Calculated properties

AlPS2Se2 [P1] was studied in HSE06, where its unit-cell parameter a equals 5.810 Å, its length of lattice vector b equals 5.822 Å, its length of lattice vector c equals 5.957 Å, its volumetric mass density equals 3.082 g cm⁻³ and its ⟨d_NN⟩ equals 2.143 Å.
Within r2SCAN, In5GaAs2Sb4 [C2] (+3% biaxial strain in the (001) plane) is found to have a unit-cell parameter a of 14.62 Å, a length of lattice vector b of 6.516 Å, a length of lattice vector c of 8.842 Å, a volumetric mass density of 5.388 g cm⁻³, a ⟨d_NN⟩ of 2.690 Å and a shortest As nearest-neighbour distance of 2.552 Å.
Experimentally, unstrained ZnSnAs2 (I-42d) has a density of 5.53 g/cm³ (298 K, pycnometry). Experimentally, unstrained ZnSnAs2 (chalcopyrite, I-42d) has a = 5.851, c = 11.704 Å (298 K). chalcopyrite ZnSnAs2 [I-42d] (-1.6% uniaxial strain along [001]) was studied in HSE06, where its unit-cell parameter a equals 5.916 Å, its length of lattice vector c equals 11.60 Å, its volumetric mass density equals 5.462 g cm⁻³, its ⟨d_NN⟩ equals 2.514 Å, its shortest As nearest-neighbour distance equals 2.481 Å and its first-shell As bond distance (max.) equals 2.613 Å.
Pd3PtSn4 [Pm] was studied in r2SCAN, where its unit-cell parameter a equals 6.133 Å, its length of lattice vector b equals 3.938 Å, its length of lattice vector c equals 6.460 Å, its volumetric mass density equals 10.53 g cm⁻³, its ⟨d_NN⟩ equals 2.664 Å and its lattice angle β of the conventional cell equals 90.01 deg.
Within r2SCAN, ordered In0.5Al0.5P0.75As0.25 [Cmm2] is found to have a unit-cell parameter a of 8.088 Å, a length of lattice vector b of 8.116 Å and a length of lattice vector c of 5.744 Å.
In experiments on EuB6 (Pm-3m), a = 4.186 Å (X-ray diffraction). Within r2SCAN0, EuB6 [Pm-3m] is found to have a unit-cell parameter a of 4.166 Å.
Experimentally, LiMoO2 (R-3m) at ambient pressure has a = 2.866, c = 15.474 Å (neutron powder diffraction). layered LiMoO2 [R-3m] (at 2 GPa) was studied in r2SCAN, where its unit-cell parameter a equals 2.760 Å, its length of lattice vector c equals 15.99 Å, its volumetric mass density equals 6.371 g cm⁻³, its ⟨d_NN⟩ equals 2.059 Å, its shortest Li nearest-neighbour distance equals 2.040 Å and its first-shell Li bond distance (max.) equals 2.040 Å.
InTaO4 [Cmmm] (+1% uniaxial strain along [100]) was studied in r2SCAN, where its unit-cell parameter a equals 6.833 Å, its length of lattice vector b equals 6.990 Å, its length of lattice vector c equals 3.140 Å, its volumetric mass density equals 7.966 g cm⁻³, its ⟨d_NN⟩ equals 2.014 Å and its shortest Ta nearest-neighbour distance equals 1.970 Å.
Within r2SCAN, I substituting for Cl in KAuCl2 [P63/mmc] (1 in 16) is found to have a unit-cell parameter a of 4.903 Å, a length of lattice vector c of 14.75 Å, an average distance from the dopant site to its nearest neighbor of 2.513 Å and a change in cell volume per atom of 2.341 %.
Mg2CaBN3 [P6_3/mmc] was studied in r2SCAN, where its unit-cell parameter a equals 3.841 Å, its length of lattice vector c equals 15.70 Å, its volumetric mass density equals 2.342 g cm⁻³, its ⟨d_NN⟩ equals 1.759 Å, its shortest Mg nearest-neighbour distance equals 2.021 Å and its first-shell Mg bond distance (max.) equals 2.287 Å.
Within r2SCAN, Na2AcYSe4 [P2/m] is found to have a unit-cell parameter a of 7.390 Å, a length of lattice vector b of 4.318 Å, a length of lattice vector c of 7.503 Å, a volumetric mass density of 4.995 g cm⁻³, a ⟨d_NN⟩ of 2.975 Å and a lattice angle β of the conventional cell of 109.8 deg.
Within r2SCAN, Sr3Pt7Zn2 [C2/m] is found to have a unit-cell parameter a of 9.643 Å, a length of lattice vector b of 5.568 Å and a length of lattice vector c of 9.107 Å.
IrPtNi2Al4 [I4mm] (+3% uniaxial strain along [110]) was studied in r2SCAN, where its unit-cell parameter a equals 4.110 Å, its length of lattice vector c equals 12.34 Å, its volumetric mass density equals 9.769 g cm⁻³, its ⟨d_NN⟩ equals 2.540 Å, its shortest Ir nearest-neighbour distance equals 2.537 Å and its first-shell Ir bond distance (max.) equals 3.099 Å.
Sc3InAl2N6 [Amm2] (+1.2% uniaxial strain along [010]) was studied in HSE06, where its unit-cell parameter a equals 4.413 Å, its length of lattice vector b equals 4.494 Å, its length of lattice vector c equals 12.95 Å, its volumetric mass density equals 5.014 g cm⁻³, its ⟨d_NN⟩ equals 2.077 Å and its shortest N nearest-neighbour distance equals 1.996 Å.
Measurements on MoI2 (Cmce) find a = 15.803, b = 12.562, c = 12.562 Å (diffraction, on the paper's own axes). MoI2 [Cmce] was studied in rVV10, where its unit-cell parameter a equals 15.761 Å, its length of lattice vector b equals 12.732 Å and its length of lattice vector c equals 12.734 Å.
Within r2SCAN+D3(BJ), BiAsSe2Te [P2_1/m] (at 3 GPa) is found to have a unit-cell parameter a of 6.947 Å, a length of lattice vector b of 3.995 Å, a length of lattice vector c of 9.674 Å, a volumetric mass density of 7.239 g cm⁻³, a ⟨d_NN⟩ of 2.673 Å and a mean distance between the arsenic site and the 3 closest atoms of 2.540 Å.
Within HSE06, ordered Ga0.8Al0.2As0.4Sb0.6 [Imm2] (-1% biaxial strain in the (100) plane) is found to have a unit-cell parameter a of 4.238 Å, a length of lattice vector b of 20.82 Å, a length of lattice vector c of 5.894 Å, a volumetric mass density of 5.242 g cm⁻³, a ⟨d_NN⟩ of 2.513 Å and a shortest As nearest-neighbour distance of 2.447 Å.
Within r2SCAN, C incorporated on the Se sublattice (CSe) in ZnSe (12.5% C) is found to have a unit-cell parameter a of 5.525 Å, a mean distance between the dopant and its 4 nearest neighbours of 2.006 Å and a change in cell volume per atom of -7.237 %.
Within r2SCAN, B substituting for C (site 7 of 8) in HfTiC2 [R3m] (12.5% B) is found to have a unit-cell parameter a of 3.187 Å, a length of lattice vector c of 62.76 Å, a mean distance between the dopant and its 6 nearest neighbours of 2.344 Å and a change in cell volume per atom of 1.466 %.
Within r2SCAN, Ti incorporated on the Zn sublattice (TiZn) (site 3 of 8) in ZnS [P3m1] (1 in 24) is found to have a unit-cell parameter a of 3.819 Å, a length of lattice vector c of 24.99 Å, a mean distance between the dopant and its 4 nearest neighbours of 2.435 Å and a change in cell volume per atom of 0.787 %.
Within r2SCAN, Ca incorporated on the Sr sublattice (CaSr) in BaSr2Sc2O6 [I4/mmm] (1 in 6) is found to have a unit-cell parameter a of 4.094 Å, a length of lattice vector c of 20.59 Å, an average distance from the dopant site to its nearest neighbor of 2.236 Å and a change in cell volume per atom of -0.567 %.
Si incorporated on the Al sublattice (SiAl) (site 2 of 2) in ordered In0.5Al0.5Sb [R3m] (1 in 8) was studied in r2SCAN, where its unit-cell parameter a equals 4.510 Å, its length of lattice vector c equals 44.02 Å, its mean distance between the dopant and its 4 nearest neighbours equals 2.697 Å and its change in cell volume per atom equals 0.210 %.
As measured, Li2WO4 (R-3) has a = 14.361, c = 9.602 Å (phenakite type, single crystal, X-ray diffraction). Li2WO4 [R-3] was studied in rev-vdW-DF2, where its unit-cell parameter a equals 14.415 Å and its length of lattice vector c equals 9.619 Å.
ordered Si0.5Ge0.5 [P-4m2] was studied in r2SCAN, where its unit-cell parameter a equals 3.924 Å and its length of lattice vector c equals 11.10 Å.